moissanite-6H (SiC): calculated and measured properties

Heat capacity at 300 K. Calculations give 27.42 J/(K mol SiC) with PET-OMAD-S (machine-learned potential) and 27.32 J/(K mol SiC) with PBEsol. Measurements give 26.8 J/(mol K) (heat capacity, 6H, 300 K), 27.6 J/(mol K) (heat capacity, 6H, 300 K), 27 J/(mol K) (heat capacity, 6H, 300 K) and 26.7 J/(mol K) (heat capacity, 6-layer polytype, 298.15 K, evaluated compilation).

Thermal expansion at 300 K. Calculations give 2.5 10⁻⁶/K with r2SCAN, 2.292 10⁻⁶/K with PBEsol and 2.349 10⁻⁶/K with PET-OMAD-S (machine-learned potential). In the lab it is 4.2 10⁻⁶/K (α (6H)) and 4.3 10⁻⁶/K (6H).

Formation energy. Calculations give -0.282 eV/atom with LDA, -0.353 eV/atom with HSE06+D3, -0.286 eV/atom with rev-vdW-DF2, -0.311 eV/atom with PET-OMat-S+D3(BJ) (machine-learned potential), -0.37 eV/atom with TPSS, -0.276 eV/atom with HSE06, -0.268 eV/atom with SevenNet-l3i5 (machine-learned potential), -0.265 eV/atom with optB86b-vdW, -0.342 eV/atom with PET-MAD-S 1.6 (machine-learned potential), -0.32 eV/atom with PBE+D3(BJ), -0.263 eV/atom with PET-OMat-S (machine-learned potential), -0.273 eV/atom with PBEsol, -0.3 eV/atom with r2SCAN and -0.272 eV/atom with PBE. Experiment gives -65.2 kJ/mol, or -0.338 eV/atom (formation enthalpy, 6H, 298 K) and -63.5 kJ/mol, or -0.329 eV/atom (formation enthalpy, 6H).